DFT results

When GaOsO4 [I41md] is calculated with r2SCAN, the total magnetic moment per atom is 0.00 μB/atom. When Nb substituting for Ti in TiWSi [Pnma] (1 in 8) is calculated with PET-OMAD-S (machine-learned potential), the substitution energy is 0.28 eV. As measured, CdS (P63mc) has a volume of 25.12 Å³/atom (diffraction). When wurtzite cadmium monosulfide [P6$_3$mc, #186] is calculated with r2SCAN, the mean atomic volume is 25.4 Å3/atom. When Li$_2$InScSSe$_3$ [P1, #1] (on the lattice of Li2InAlSSe3) is calculated with HSE06, the computed band gap E$_g$ is 3.35 eV. When perfluoromethane [Cmc2$_1$, #36] is calculated with rev-vdW-DF2, the computed band gap E$_g$ is 9.02 eV. We ran r2SCAN on Pd$_6$GaBi [P4/mmm, #123] and found that its mean atomic volume is 15.9 Å3/atom. When NiFeHfO5 [Pbca] is calculated with r2SCAN+U, the volumetric mass density is 7.04 g/cc and the formation energy with respect to competing phases is 81 meV/atom. When Y$_2$Ni$_3$IrAs$_4$ [P$\bar{4}$m2, #115] is calculated with r2SCAN, the unsigned on-site spin magnetic moment (Ir, w/ SOC) is 0.17 μB. We ran G0W0 with spin-orbit coupling on Mg$_3$ZnS$_4$ [P3m1, #156] and found that its computed band gap E$_g$ is 4.51 eV. We ran BEEF-vdW on a neutral interstitial oxygen atom in LaCu$_2$Zn$_{10}$ [P$\bar{1}$, #2] (26-atom cell) and found that its density of states within about 0.4 eV of the Fermi energy is 0.331 states/eV per atom. We ran r2SCAN+SOC on CoIn(BO$_3$)$_2$ [R$\bar{3}$, #148] and found that its spin splitting ΔE$_{VB}$ is 0.00 meV, its linear-in-k valence-band spin-splitting parameter is 0.00 eV Å, its conduction band spin-splitting energy is 0.00 meV and its spin-splitting coefficient α$_{CB}$ is 0.00 eV Å. Measurements on unstrained TiPt (Pm-3m) find a volume of 16.26 Å³/atom (diffraction). We ran r2SCAN+SOC on B19 TiPt [Pmma, #51] (+1% biaxial strain in the (001) plane) and found that its mean atomic volume is 15.6 Å3/atom. When SrNi$_2$Al$_9$ [P6/mmm, #191] is calculated with r2SCAN, the reflectivity (450 nm) is 64 %, the reflectivity (550 nm) is 67 %, the reflectivity (633 nm) is 64 % and the reflectivity (650 nm) is 64 %. We ran r2SCAN+U on Li$_3$Mn(PO$_4$)$_2$ [C2/c, #15] and found that its shortest P–O bond length is 1.53 angstrom, its shortest Mn–O bond length is 1.87 angstrom and its shortest Li–O bond length is 1.96 angstrom. We ran r2SCAN+rVV10 with HSE06 band edges on Li on Mg's site in RbMgAsI6 [P312] (in equilibrium with the phases into which the crystal would decompose) (remark: further charges may be stable) and found that its defect formation energy at the valence band maximum (q = 0) is 0.46 eV and its defect formation energy at the valence band maximum (q = -1) is 1.66 eV. When interstitial H in Ba2ZnO3 [C2/c] is calculated with HSE06, the (+/−) defect level above the top of the valence band is 2.92 eV and the (+/−) defect level below the bottom of the conduction band is 1.48 eV. When a Zr$_2$Pd contact on Si (001) is calculated with r2SCAN, the interfacial energy γ is -0.61 J m-2. We ran r2SCAN+SOC on electron carriers in scheelite-type barium molybdate(VI) and found that its S (300 K, doping 1e+18 cm⁻³) is -705 μV/K, its S (300 K, doping 1e+19 cm⁻³) is -507 μV/K, its S (300 K, doping 1e+20 cm⁻³) is -313 μV/K and its S (300 K, doping 1e+21 cm⁻³) is -148 μV/K. We ran r2SCAN on BaMnRhO$_6$ [P312, #149] (at 600 K) and found that its median speed of heat-carrying phonons along the highest-κ direction is 2.0 km/s and its κ-weighted median phonon lifetime for transport along the most conductive direction is 2.4 ps. When Pr$_2$GeO$_4$(CN$_2$) [P$\bar{1}$, #2] is calculated with r2SCAN, the C 2p electron count per atom (filled states) is 1.9, the normalized first moment of the occupied C 2p projected density of states about the VBM is -4.48 eV, the O 2p electron count per atom (filled states) is 4.9, the normalized first moment of the occupied O 2p projected density of states about the VBM is -2.91 eV, the N 2p electron count per atom (filled states) is 3.9 and the normalized first moment of the occupied N 2p projected density of states about the VBM is -2.78 eV. When Cu$_4$Zn$_3$As$_2$ [I4/mmm, #139] is calculated with r2SCAN+D4, the mean atomic volume is 14.0 Å3/atom. We ran r2SCAN+rVV10 on the tetragonal ZrO$_2$ (001)/CaWO$_4$ (001) interface and found that its W$_{sep}$ is 2.11 J m-2, its smallest cross-interface atomic separation is 2.27 angstrom and its interface dipole Δ is 0.0497 eV. When Li$_3$Ni$_2$SbO$_6$ [C2/m, #12] (at 300 K) is calculated with r2SCAN+U, the phonon frequency at 50% of cumulative κ$_{lat}$ (grain size 100 nm) is 94 cm^-1 and the phonon frequency at 90% of cumulative κ$_{lat}$ (grain size 100 nm) is 290 cm^-1. When MgVO$_2$ [C2/m, #12] (+2% uniaxial strain along [100]) is calculated with PBEsol+DMFT, the maximum PM-phase persistent d-shell moment is 2.891 μB and the largest instantaneous d-shell magnetic moment is 2.969 μB. We ran r2SCAN on bismuth orthoborate [P2$_1$/c, #14] and found that its convex hull distance ΔE$_{hull}$ is 0.0 meV/atom, its E$_{coh}$ per atom is 5.38 eV/atom, its volumetric mass density is 6.77 g/cc and its formation energy E$_f$ calculated with spin–orbit coupling (SOC) is -1.885 eV/atom. When Y4Sb3S [Cmmm] is calculated with r2SCAN+rVV10, the bulk elastic modulus is 71 GPa. When PbS$_2$O$_3$ [Pbca, #61] is calculated with r2SCAN shifted to the HSE06 gap+SOC, the n (E ∥ a, λ = 589 nm) is 2.24, the b-axis refractive index at 589 nm is 2.27 and the refractive index at 589 nm for light polarized along c is 2.16. When CeRhGe [Pnma, #62] is calculated with r2SCAN, the volume magnetization μ$_{0M}$ is 0.19 T and the spin polarization at E$_F$ is 62 %. When Y3Cu2Al9 [Immm] is calculated with r2SCAN, the optical dielectric constant (real part, 633 nm) is 1.5 and the imaginary part of the dielectric function at 633 nm is 30. When AgPd$_4$O$_8$ [R$\bar{3}$m, #166] is calculated with HSE06, the computed single-spin-channel band gap is 1.98 eV. When Pb on Bi's site in Bi2WO4(TeO3)2 [C2/c] (in the growth that favours it most) is calculated with r2SCAN+rVV10 with HSE06 band edges (remark: further charges may be stable), the defect formation energy at the valence band maximum (q = 0) is 1.32 eV and the defect formation energy at the valence band maximum (q = -1) is 2.16 eV. When SiSe2 [P21/c] (at 300 K) is calculated with r2SCAN+rVV10, the frequency at 50% cumulative lattice thermal conductivity is 37 cm^-1 and the frequency at 90% cumulative lattice thermal conductivity is 142 cm^-1.